First-principles data

- La2CuN2F2 [I4/mmm]: r²SCAN ΔE_hull 128 meV atom⁻¹, cohesive energy (E_coh) 5.53 eV atom⁻¹, DOS at the Fermi level 0.11 per eV per atom, bare Sommerfeld coefficient 1.75 mJ/(mol K²), volumetric mass density 6.48 g/cm3
- La4AgAl [P4/mmm]: r²SCAN ΔE_hull 42 meV atom⁻¹, cohesive energy (E_coh) 3.92 eV atom⁻¹, DOS at the Fermi level 0.79 per eV per atom, bare Sommerfeld coefficient 11.22 mJ/(mol K²), volumetric mass density 6.07 g/cm3
- CuAl7 [Fm-3m]: r²SCAN ΔE_hull 67 meV atom⁻¹, cohesive energy (E_coh) 3.64 eV atom⁻¹, DOS at the Fermi level 0.32 per eV per atom, bare Sommerfeld coefficient 6.08 mJ/(mol K²), volumetric mass density 3.43 g/cm3
- CaCu2Ga3 [P6/mmm]: PET-OMAD-S (machine-learned potential) entropy (298.15 K) 228.90 J/(mol K)
- Mn2AlB2 MAB phase [Cmmm], -1.2% biaxial strain in the (001) plane: PBEsol+DMFT Sommerfeld coefficient γ 22.495 mJ/(mol K²)
- RaCoAm2S5 [I4/mcm]: r²SCAN ΔE_hull 14 meV atom⁻¹, cohesive energy (E_coh) 4.58 eV atom⁻¹, DOS at the Fermi level 0.71 per eV per atom, bare Sommerfeld coefficient 15.03 mJ/(mol K²), volumetric mass density 7.46 g/cm3, ΔEf with SOC -1.773 eV atom⁻¹
- L10 VPt: PET-OMAD-S (machine-learned potential) entropy (298.15 K) 62.40 J/(mol K)
- Nb3Al2 [P4/mbm]: r²SCAN ΔE_hull 36 meV atom⁻¹, cohesive energy (E_coh) 5.63 eV atom⁻¹, DOS at the Fermi level 0.37 per eV per atom, bare Sommerfeld coefficient 4.30 mJ/(mol K²), volumetric mass density 6.46 g/cm3
- Ag5In [P-62m]: r²SCAN ΔE_hull 0.0 meV atom⁻¹, cohesive energy (E_coh) 2.83 eV atom⁻¹, DOS at the Fermi level 0.24 per eV per atom, bare Sommerfeld coefficient 3.42 mJ/(mol K²), volumetric mass density 10.09 g/cm3
- nickel monosilicide (NiSi) [P4/nmm]: PBEsol+DMFT Sommerfeld coefficient γ 1.434 mJ/(mol K²); vs measured: NiSi (Pnma): Sommerfeld coefficient 1.73 mJ/(mol K²)
- La2Pd2SbP [P-6m2]: r²SCAN ΔE_hull 48 meV atom⁻¹, cohesive energy (E_coh) 4.97 eV atom⁻¹, DOS at the Fermi level 0.28 per eV per atom, bare Sommerfeld coefficient 3.96 mJ/(mol K²), volumetric mass density 7.59 g/cm3, ΔEf with SOC -1.305 eV atom⁻¹
- Nb2Cr3Mn [R-3m]: r²SCAN ΔE_hull 133 meV atom⁻¹, cohesive energy (E_coh) 4.30 eV atom⁻¹, DOS at the Fermi level 0.70 per eV per atom, bare Sommerfeld coefficient 9.84 mJ/(mol K²), volumetric mass density 7.80 g/cm3
- Zr4Ru3Zn [Pmmm]: r²SCAN ΔE_hull 24 meV atom⁻¹, cohesive energy (E_coh) 5.99 eV atom⁻¹, DOS at the Fermi level 0.29 per eV per atom, bare Sommerfeld coefficient 5.44 mJ/(mol K²), volumetric mass density 8.66 g/cm3
- Sc2FeRuRh4B2 [P4/mbm]: r²SCAN ΔE_hull 0.0 meV atom⁻¹, cohesive energy (E_coh) 6.10 eV atom⁻¹, DOS at the Fermi level 0.23 per eV per atom, bare Sommerfeld coefficient 5.4 mJ/(mol K²), volumetric mass density 8.66 g/cm3
- double perovskite LiNd2IrO6: r²SCAN vibrational entropy S_vib at T = 50 K 17 J/(mol K), vibrational entropy S_vib at T = 100 K 56 J/(mol K), vibrational entropy S_vib at T = 200 K 139 J/(mol K), vibrational entropy S_vib at T = 298 K 211 J/(mol K), vibrational entropy S_vib at T = 600 K 363 J/(mol K), vibrational entropy S_vib at T = 1000 K 486 J/(mol K)
- Mg2FeRuO6 [R3]: r2SCAN+U vibrational entropy S_vib at T = 50 K 4 J/(mol K), vibrational entropy S_vib at T = 100 K 24 J/(mol K), vibrational entropy S_vib at T = 200 K 91 J/(mol K), vibrational entropy S_vib at T = 298 K 156 J/(mol K), vibrational entropy S_vib at T = 600 K 303 J/(mol K), vibrational entropy S_vib at T = 1000 K 424 J/(mol K)